Simulation summary

crystal  space group  method  result  measured
orthorhombic Cu2MgY2  Immm, #71  r2SCAN meta-GGA  color coordinate L* 83; redness (a*) -1; CIE 1976 b* coordinate 12; metric chroma C*ab 12  -
trigonal Ag2HPO4  P3_112, #151  HSE06 hybrid DFT  clamped-ion dielectric permittivity ε(∞) 3.25; refraction index 1.80; birefringence magnitude 0.004; sub-bandgap reflectance 0.082; αe 10.2 Å³ per formula unit  Ag2HPO4 (phase not stated): refractive index = 1.8036 (at 589 nm, in the basal plane, 298 K)
scheelite-type MoSrO4  -  r2SCANh  lattice parameter a 5.401 Å; length of lattice vector c 11.938 Å  a = 5.383 Å (powder X-ray diffraction)
rhombohedral HgIn(01-12)/cubic Fe4N(100) stack  -  r2SCAN+rVV10  work of separation (WoS) 2.55 J m⁻²; minimum atom–atom distance between film and substrate 2.58 Å; work function difference (HgIn minus Fe4N) -0.116 eV  -